Computed values

| crystal | symmetry | case | method | remark | result | measured |
|---|---|---|---|---|---|---|
| tetragonal Cl₄Cs₂F₂Ge | I4/mmm, #139 | - | HSE06+BSE | - | binding energy of the lowest direct exciton 1.941 eV; energy of the lowest bright exciton 3.313 eV; refractive index at 589 nm with excitons 1.707 | - |
| AsP | C2/m | sheet, 1 layer | HSE06+BSE | - | binding energy of the lowest direct exciton 0.690 eV; energy of the lowest bright exciton 1.938 eV | - |
| rhombohedral Cl₆K₂LaRb | R3, #146 | uniaxially strained by +4.5% along [0001], zero transverse strain | HSE06+BSE | doubtful | binding energy of the lowest direct exciton 2.411 eV; energy of the lowest bright exciton 5.005 eV; refractive index at 589 nm with excitons 1.676 | - |
| bcc F₆S | - | at 8 gigapascals | G0W0+BSE | - | binding energy of the lowest direct exciton 4.005 eV; energy of the lowest bright exciton 11.22 eV; refractive index at 589 nm with excitons 1.380 | - |
| tetragonal AsF₅K₂ | I4mm, #107 | - | G0W0+BSE | - | binding energy of the lowest direct exciton 2.533 eV; energy of the lowest bright exciton 5.932 eV; refractive index at 589 nm with excitons 1.501 | - |
| cubic Cl₆Fr₂KSc | Fm-3m, #225 | lattice parameters set to Fr₂KAlCl₆ values | HSE06+BSE | - | binding energy of the lowest direct exciton 1.852 eV; energy of the lowest bright exciton 4.340 eV; onset of strong absorption (10 per μm) 4.237 eV; reflectance at 589 nm 8.607 %; refractive index at 589 nm 1.830 | - |
| rhombohedral F₄HLi₅ | R-3m, #166 | under biaxial strain of +2% in the (0001) plane | HSE06+BSE | - | binding energy of the lowest direct exciton 1.820 eV; energy of the lowest bright exciton 5.145 eV; refractive index at 589 nm with excitons 1.596 | - |
| Na3SbS4 | I-43m | - | HSE06+BSE | - | binding energy of the lowest direct exciton 0.673 eV | - |
| LiO | P-62m | +1% uniaxial strain along [1-100] | HSE06+BSE | - | binding energy of the lowest direct exciton 3.281 eV | - |
| triclinic HKO₃S | P-1, #2 | - | HSE06+BSE | - | binding energy of the lowest direct exciton 2.165 eV; energy of the lowest bright exciton 4.511 eV; refractive index at 589 nm with excitons 1.716 | - |
| orthorhombic C₂CuN₃ | Cmcm, #63 | applied [001]–[100] shear of +1.2% | HSE06+BSE | - | binding energy of the lowest direct exciton 0.500 eV; reflectance at 589 nm 17.36 %; refractive index at 589 nm 2.429 | - |
| Li2PbF6 | P-31m | - | HSE06+BSE | - | binding energy of the lowest direct exciton 2.171 eV; energy of the lowest bright exciton 3.392 eV; refractive index at 589 nm with excitons 1.684 | - |
| tetragonal O₄VY | I4₁/amd, #141 | - | HSE06+BSE | - | binding energy of the lowest direct exciton 1.065 eV; energy of the lowest bright exciton 4.043 eV; refractive index at 589 nm with excitons 2.105 | refractive index = 2.1 (tetragonal, single crystal, average index) |
| Sc2ZnO4 | R3m | at 4 GPa | HSE06+BSE | - | binding energy of the lowest direct exciton 0.398 eV; energy of the lowest bright exciton 4.427 eV; refractive index at 589 nm with excitons 2.102 | - |
| rhombohedral COS | R3m, #160 | at 4.5 gigapascals | HSE06+BSE | - | binding energy of the lowest direct exciton 2.517 eV; energy of the lowest bright exciton 4.851 eV; refractive index at 589 nm with excitons 2.000 | COS (R3m): refractive index = 1.574 (film, at 670 nm, 50 K, two-angle laser interferometry) |
| monoclinic C₂H₆Zn | P2₁/c, #14 | - | G0W0+BSE | - | binding energy of the lowest direct exciton 1.273 eV; energy of the lowest bright exciton 6.368 eV; refractive index at 589 nm with excitons 1.758 | - |
| rhombohedral Al₂B₂BaO₇ | R32, #155 | - | HSE06+BSE | - | binding energy of the lowest direct exciton 1.212 eV; energy of the lowest bright exciton 5.223 eV; onset of strong absorption (10 per μm) 5.131 eV; reflectance at 589 nm 5.979 %; refractive index at 589 nm 1.647 | - |